[r2SCAN] scheelite-type YVO4 [I41/a], (001) surface, ending in 2 O over YV, from the bulk band edges: surface electron affinity (EA) = 4.40 eV
[HSE06] Cs3Pb2Cl4F3 [Imm2]: calculated VBM–CBM gap = 4.12 eV
[r2SCAN+SOC] NbIrGe [Pnma], electron carriers (remark: The undoped crystal's own electrons and holes change the coefficient by 10 μV/K or more up to 10²¹ per cm³ at 300 K, up to 10²¹ at 600 K and up to 10²¹ at 900 K, and the second set's often at heavier doping and lower temperature too. Those values, of which some even have their sign reversed, hang on the overlap, and on giving electrons and holes the same relaxation time): Seebeck coefficient at 900 K and a carrier concentration of 1e+18 cm⁻³ = -3 uV/K, Seebeck coefficient at 900 K and a carrier concentration of 1e+19 cm⁻³ = -3 uV/K, Seebeck coefficient at 900 K and a carrier concentration of 1e+20 cm⁻³ = -4 uV/K, Seebeck coefficient at 900 K and a carrier concentration of 1e+21 cm⁻³ = -12 uV/K
[HSE06] HfMn2Ni9 [P4/mmm], +0.75% uniaxial strain along [100]: N(E) within ~0.4 eV of EF = 0.236 states/eV per atom, spin polarisation in the vicinity of the Fermi level = -21.05 %, largest single-site spin moment (m_max) = 3.975 Bohr magnetons
[LC-ωPBE] chalcopyrite ZnGeAs2, +2.4% biaxial strain in the (110) plane: volume per atom = 22.2 A^3/atom [observed: unstrained ZnGeAs2 (I-42d): volume = 22.40 Å³/atom (diffraction)]
[r2SCAN] YMgAg4 [C2/m]: real permittivity ε′ at 633 nm = -7.6, imaginary permittivity ε″ at 633 nm = 12
[r2SCAN] Sc3PdGa3Ge2 [P-62m]: volume per atom = 17.4 A^3/atom
[r2SCAN with HSE06 band edges] HfO2 [Pca21], Be on Hf's site (remark: further charges may be stable): ε(0/-2) − Ev = 1.41 eV, Ec − ε(0/-2) = 4.67 eV
[r2SCAN] Sr2Ga2O5 [Pbca]: compression modulus = 80 GPa
[r2SCAN] CePt2Ge2 [P4/nmm]: ωp = 3.61 eV, √⟨v_F²⟩ = 3.98 ×10⁵ m/s, figure of merit ρ0λ = 16.8 ×10⁻¹⁶ Ω m², lowest Drude plasma frequency = 2.33 eV, maximum plasma energy ħω_p = 4.10 eV, ρλ product along the best axis = 13.4 ×10⁻¹⁶ Ω m²
[HSE06+SOC] Pb7SnTe8 [Fm-3m], hole carriers: Seebeck coefficient at 900 K and a carrier concentration of 1e+18 cm⁻³ = -36 uV/K, Seebeck coefficient at 900 K and a carrier concentration of 1e+19 cm⁻³ = 54 uV/K, Seebeck coefficient at 900 K and a carrier concentration of 1e+20 cm⁻³ = 236 uV/K, Seebeck coefficient at 900 K and a carrier concentration of 1e+21 cm⁻³ = 102 uV/K
[r2SCAN] BaPdP2O7 [Pnma]: m*h,b = 0.36 m_0
[r2SCAN] GdTa3O9 [P2_1/m], (10-1) surface, outermost layer Gd, subsurface 2 O, from the bulk band edges: valence band maximum below the vacuum level = 6.33 eV
[HSE06] K2AcBiS4 [P2/m]: calculated Eg^dir = 2.87 eV, calculated band gap with SOC = 2.22 eV, calculated lowest direct energy gap with spin–orbit effects = 2.39 eV
[r2SCAN] NiRh6Pt [P4/mmm]: number of electrons in occupied 3d states per Ni atom = 8.7, band center ε_3d − EF of occupied Ni states = -2.29 eV, number of electrons in occupied 4d states per Rh atom = 8.2, band center ε_4d − EF of occupied Rh states = -2.97 eV, number of electrons in occupied 5d states per Pt atom = 8.8, band center ε_5d − EF of occupied Pt states = -3.92 eV
[r2SCAN] Fe3Zn4 [P6_3/m]: number of electrons in occupied 3d states per Fe atom = 6.9, band center ε_3d − EF of occupied Fe states = -2.70 eV, number of electrons in occupied 3d states per Zn atom = 10, band center ε_3d − EF of occupied Zn states = -7.75 eV
[r2SCAN] W3Mo–a-SiO2 interface (remark: a learned potential made the glass): effective work function of the metal on the dielectric = 4.128 eV, work function Φ of the detached electrode = 4.102 eV
[r2SCAN with HSE06 band edges] KNbS2 [P6_3/mmc], N_S center, in the growth that favours it most: formation energy (charge 0, Fermi level at VBM) = 2.68 eV, formation energy (charge -1, Fermi level at VBM) = 2.77 eV
[r2SCAN] PdCuAu [I4mm]: DOS at EF with SOC = 0.29 per eV per atom
[r2SCAN] Ca2YBiO6 [R3]: static dielectric constant = 13.6
[r2SCAN+rVV10] C18H18OSi [P2_1]: electron effective mass along b = 13 m_0, electron m* at 10° relative to the a–b plane normal = 16 m_0, effective mass of electrons at an angle of 10° to the crystallographic a axis = 33 m_0
[r2SCAN+rVV10] film of Sr3P4(100) (Fdd2) on Ge(100) (Fd-3m), coincidence cell 2: shortest interatomic distance across the interface = 2.38 angstrom, interface dipole = -0.186 eV
[r2SCAN] TaPd3 on Ge(111): γ_int = 0.38 J m-2
[r2SCAN+U+rVV10] MnPdCl6 [P-31m]: electron band mass = 3.40 m_0
[r2SCAN] LiMnTeO6 [P312]: ωp = 1.40 eV, √⟨v_F²⟩ = 1.37 ×10⁵ m/s, figure of merit ρ0λ = 36.8 ×10⁻¹⁶ Ω m², lowest Drude plasma frequency = 1.11 eV, maximum plasma energy ħω_p = 1.85 eV, ρλ product along the best axis = 23.5 ×10⁻¹⁶ Ω m²
[r2SCAN+rVV10] Tl2Sn3Cl8 [C2/m]: number of electrons in occupied 6s states per Tl atom = 2.0, normalized first moment of the occupied Tl 6s projected density of states about the VBM = -3.76 eV, number of electrons in occupied 6p states per Tl atom = 0.7, number of electrons in occupied 5s states per Sn atom = 1.9, normalized first moment of the occupied Sn 5s projected density of states about the VBM = -4.73 eV, number of electrons in occupied 5p states per Sn atom = 1.4
[r2SCAN+rVV10 with HSE06 band edges] GeAsSe [C2/m], P on Se's site: spectral width of the emission at T = 300 K (h⁺ capture, initial q = -1) = 0.21 eV
[r2SCAN] CaAu8Sn2 [Immm]: electric field gradient (EFG) Vzz at calcium nuclei = 1.08 ×10²¹ V/m², ηQ(Ca) = 0.29, Ca NQCC (absolute value) = 1.06 MHz, highest Ca NQR frequency = 0.226 MHz, electric field gradient (EFG) Vzz at tin nuclei = 5.28 ×10²¹ V/m², ηQ(Sn) = 0.42
[r2SCAN with HSE06 band edges] cubic antiperovskite Ca3BiN, Bi_i center: ZPL energy for electron capture by the 0 charge state = 0.85 eV, relaxation energy for electron capture in charge state 0 = 0.31 eV, mean phonon energy ħω for electron capture at q = 0 = 39 meV, lower-bound Huang-Rhys factor for capture of an electron by the defect with charge 0 = 7.9, classical barrier height Eb for radiationless electron capture at defect charge 0 = 0.24 eV, emission peak energy for radiative electron capture in charge state 0 = 0.54 eV
[r2SCAN] a-Ga–Si–W–Zn–O (12.2 at.% Ga, 10.4 at.% Si, 7 at.% W, 5.2 at.% Zn and 65.2 at.% O) (remark: a learned potential made the glass): static dielectric constant = 7.51
[r2SCAN] SrCaIr2N2 [P-4m2]: volume per atom = 17.6 A^3/atom
[MS0] KCa4Sb3 [P4/mmm]: orientationally averaged effective hole mass (harmonic average) = 0.330 m_0